Computed values

* Mn3FeNi2 (P4/mmm), -1.5% biaxial strain in the (110) plane: SevenNet-l3i5 (machine-learned potential) (remark: doubtful: it relaxed to a cell whose proportions differ from the given one's by over 8%) mean atomic volume 11.3 Å³/atom
* BaTa₂F₁₂ (P1): r2SCAN mean atomic volume 16.6 Å³/atom
* USSe (Pnma), +1% [100] uniaxial strain: CHGNet 0.3.0 (machine-learned potential) mean atomic volume 21.7 Å³/atom
* MgPb₄S₅ (R-3m): vdW-DF-cx mean atomic volume 24.8 Å³/atom
* BeSiSb2 (I-42d): r2SCAN mean atomic volume 24.6 Å³/atom
* Sr₂CdReO₆ (C2/m): r2SCAN mean atomic volume 13.6 Å³/atom
* Ba₂MgGa₂ (C2/m): r2SCAN mean atomic volume 31.7 Å³/atom
* ScZrN (P3m1): r2SCAN mean atomic volume 16.2 Å³/atom
* Sr₂CdZnO₂Se₂ (P3m1): SCAN+rVV10 mean atomic volume 21.7 Å³/atom
* YInO3 (P63cm): r²SCANh mean atomic volume 13.9 Å³/atom [observed: volume 13.86 Å³/atom (diffraction)]
* ilmenite-type MgGeO₃: r²SCANh mean atomic volume 9.6 Å³/atom [observed: volume 9.67 Å³/atom (diffraction)]
* ScTiCo₈Au₂ (P-4m2): SevenNet-0 (machine-learned potential) mean atomic volume 13.2 Å³/atom
* InGa₂BSb₄ (R3m): optB88-vdW mean atomic volume 28.5 Å³/atom
* Sc2AgGa (P4/mmm): rev-vdW-DF2 mean atomic volume 19.2 Å³/atom
* CaZnSi₃O₈ (P-1): r2SCAN mean atomic volume 13.0 Å³/atom [observed: volume 12.99 Å³/atom (293 K, diffraction)]
* RbZn₂MnCl₈ (P-1): r²SCAN+U+rVV10 mean atomic volume 24.3 Å³/atom
* Ru2Pt3 (R-3m): r2SCAN mean atomic volume 14.6 Å³/atom
* Na₂TlInS₄ (P2/m): r2SCAN mean atomic volume 21.6 Å³/atom
* LiTlCl2 (Cmcm): r²SCAN+rVV10 mean atomic volume 24.9 Å³/atom
* Mn7As2P2 (Amm2): PET-OMat-S (machine-learned potential) mean atomic volume 13.0 Å³/atom
* Sc₅Zn₂Te (I4/mcm): r2SCAN mean atomic volume 21.2 Å³/atom
* Ba2Y2LiAg3 (I4mm): SOGGA11 mean atomic volume 31.1 Å³/atom
* C₂H₅KN₃O₃PS₂ (P-1): r²SCAN+rVV10 mean atomic volume 12.9 Å³/atom
* MgTi₂CoIr₂Al₂ (P-4m2): r2SCAN mean atomic volume 14.3 Å³/atom
* Cs₂NaZrOF₅ (I4mm): r2SCAN mean atomic volume 17.9 Å³/atom
* CdAsS₂Br (C2/m): PBEsol mean atomic volume 22.7 Å³/atom
* ordered Rh₅Zn₀.₅Cd₀.₅ (I4/mmm): PET-OMat-S (machine-learned potential) mean atomic volume 14.5 Å³/atom
* Rb₃AuSeS (R3c): PBEsol mean atomic volume 36.3 Å³/atom
* TiRh₂Si (I4/mmm): PET-OMat-S (machine-learned potential) mean atomic volume 13.8 Å³/atom
* V₄CP₂ (P-62m): r2SCAN mean atomic volume 11.7 Å³/atom
* Sr₅Pd₂Ag₂ (Cmce): r2SCAN mean atomic volume 31.2 Å³/atom
* Sn₂SbO₆ (C2): r²SCAN+rVV10 mean atomic volume 12.3 Å³/atom